Simulation summary

Task: estimate the r2SCAN + SOC result for Ti3VAl2 (Cmmm).
Answer: orbital moments (spins along b, V) -0.014 μB and orbital moments (spins along c, V) -0.014 μB

Q: What does DFT-r2SCAN give for CaMgF4 (C2/c, No. 15)?
A: The volume is 12.2 Å³ per atom.

Task: estimate the r2SCAN+rVV10 result for the Rh(111)/1L-GeSe junction (remark: the sheet didn't stay whole).
Answer: unrelaxed work of separation 2.67 J/m², spacing 2.08 Å, work function of the contact 5.20 eV and change of vacuum level on adding the sheet -0.903 eV

Task: estimate the DFT-HSE06 result for a two-dimensional (2D) nanosheet of MgCl2.
Answer: lowest optical phonon at the zone centre (negative if imaginary) 154.9 cm⁻¹

Q: What does r2SCAN+rVV10 give for InClF2 (P3221, No. 154)?
A: The net moment is 0.00 μB per atom.

Task: estimate the DFT (LDA) result for beta-MgMoO4 (C2/m).
Answer: calculated smallest direct gap 3.760 eV
In the lab, it shows a band gap of 4.97 eV (single crystal, optical absorption edge).

Q: What does DFT-r2SCAN give for GdAgTl (P-6m2, No. 187)?
A: The states at the Fermi level is 0.54 per eV per atom.

Task: estimate the r2SCAN+U result for AgCu2F6 (P21/c, No. 14).
Answer: mean Bader charge (Ag) 1.29 e, mean Bader charge (Cu) 1.45 e and mean Bader charge (F) -0.70 e

Q: What does DFT-r2SCAN give for ordered Hg0.5Zn0.5S (I-42d, No. 122)?
A: The calculated least direct gap is 0.98 eV.

Q: What does r2SCAN+rVV10 give for NiCo3Te8 (C2/m)?
A: The volume is 22.6 Å³ per atom.

Q: What does r2SCAN+rVV10 give for Sn2SbO6 (P-6c2, No. 188)?
A: The density is 6.46 g/cm³, the energy above competing phases is 265 meV/atom, the cohesive energy is 4.54 eV/atom and the states at Fermi level is 0.19 per eV per atom.

Task: estimate the DFT-r2SCAN result for Hf2RuPdSb2 (I-42d, No. 122).
Answer: nearest neighbours (Hf–Ru) 2.71 Å, nearest neighbours (Ru–Sb) 2.71 Å and nearest neighbours (Pd–Sb) 2.75 Å

Task: estimate the DFT-PBEsol result for a neutral missing N atom (VN) (next to 4 Al) in AlBN2 (P-4m2, No. 115) (vs. pure elements, 32 atoms/cell).
Answer: defect formation energy 4.96 eV

Q: What does DFT-r2SCAN give for Pd6AgSn (P4/mmm, No. 123) (remark: metallic, and in good metals electrons carry most of the heat)?
A: The bulk over shear modulus is 4.19, the longitudinal sound speed is 4.32 km/s, the transverse sound speed is 1.84 km/s, the mean sound speed is 2.08 km/s, the Debye temperature is 247 K and the minimum lattice thermal conductivity is 0.71 W/(m K).

Task: estimate the r2SCAN + SOC result for conduction-band electrons in YMoN3 (P21/m, No. 11).
Answer: Seebeck coefficient at 300 K (doping 1e+18 per cm³) -493 μV/K, Seebeck coefficient at 300 K (doping 1e+19 per cm³) -298 μV/K, Seebeck coefficient at 300 K (doping 1e+20 per cm³) -125 μV/K and Seebeck coefficient at 300 K (doping 1e+21 per cm³) -38 μV/K

Task: estimate the DFT-r2SCAN result for La6CmO12 (R-3, No. 148).
Answer: energy above hull 0.0 meV/atom, cohesive energy 6.65 eV/atom, density 6.70 g/cm³, net moment 4 μB per formula unit and formation energy with spin-orbit coupling -3.445 eV/atom

Q: What does DFT-r2SCAN give for AgPdGaO4(110) surface (Imma, No. 74) (top layer a half layer of Ag, then 2 O, from the bulk band edges)?
A: The surface ionization energy is 5.62 eV.

Q: What does r2SCAN+rVV10 give for C12H12ClN3O5 (P-1)?
A: The mean electron mass is 3.10 electron masses.

Task: estimate the r2SCAN+rVV10 result for the NiTe2/1L-Bi2Te3 junction.
Answer: unrelaxed work of separation 0.292 J/m², spacing 3.39 Å, work function of the contact 4.66 eV and change of vacuum level on adding the sheet -0.0764 eV

Task: estimate the DFT-r2SCAN result for Zr4AuZn3 (Pmm2).
Answer: volume 19.2 Å³ per atom

Q: What does DFT-HSE06 give for the (10-10) surface of La3Pd2NiSn3 (P-62m) (19.7 Å film)?
A: The density of states within about 0.2 eV of the Fermi level is 0.333 states/eV per atom.

Q: What does DFT-PBEsol give for NbSi(001) surface (P213, No. 198) (10.0-Å-thick slab)?
A: The work function is 4.08 eV.

Q: What does r2SCAN+rVV10 give for K3Pa2PuSe6 (C2/m, No. 12)?
A: The largest spin moment within a sphere is 5.16 μB.

Q: What does r2SCAN+rVV10 give for C6H8ClNO3 (P21/c, No. 14)?
A: The field gradient Vzz (N) is 1.85 ×10²¹ V/m², the field gradient's asymmetry (N) is 0.10, the quadrupole coupling size (N) is 0.914 MHz, the highest NQR line (N) is 0.707 MHz, the field gradient Vzz (Cl) is 2.84 ×10²¹ V/m² and the field gradient's asymmetry (Cl) is 0.86.

Task: estimate the DFT-r2SCAN result for FeIrPt2 (Cmmm, No. 65).
Answer: states at the Fermi level 0.77 per eV per atom

Q: What does SCAN give for ordered CuInS0.5TeSe0.5 (P1, No. 1) (remark: doubtful: it includes the strain energy of another functional's geometry)?
A: The energy of mixing from Cu2In2SSe3 and Cu2In2STe3 in the C2 structure is 3.437 meV/atom.

Q: What does DFT-r2SCAN give for TcCuAl2 (P4/mmm, No. 123)?
A: The bulk modulus is 177 GPa.

Task: estimate the DFT-r2SCAN result for ScHfNi (Pnma).
Answer: interband ε2 (0.5 eV) 49, interband ε2 (0.75 eV) 28, interband ε2 (1 eV) 25, interband ε2 (1.25 eV) 26, interband ε2 (1.5 eV) 24 and interband ε2 (2 eV) 17

Task: estimate the DFT-HSE06 result for PbTcO4Cl (Pmn21, No. 31).
Answer: calculated band gap 3.74 eV

Task: estimate the r2SCAN+U result for CuMnO3 (P-1, No. 2).
Answer: calculated least direct gap slope with log volume 2.03 eV, log moment slope with log volume 0.42 and hydrostatic bulk modulus 166 GPa

Task: estimate the r2SCAN+rVV10 result for Rb2NpSbTe4 (P2/m, No. 10).
Answer: mean electron mass 0.27 electron masses

Task: estimate the vdW-DF-cx result for MgBe2N2 (P-3m1, No. 164).
Answer: energy of formation -1.18 eV per atom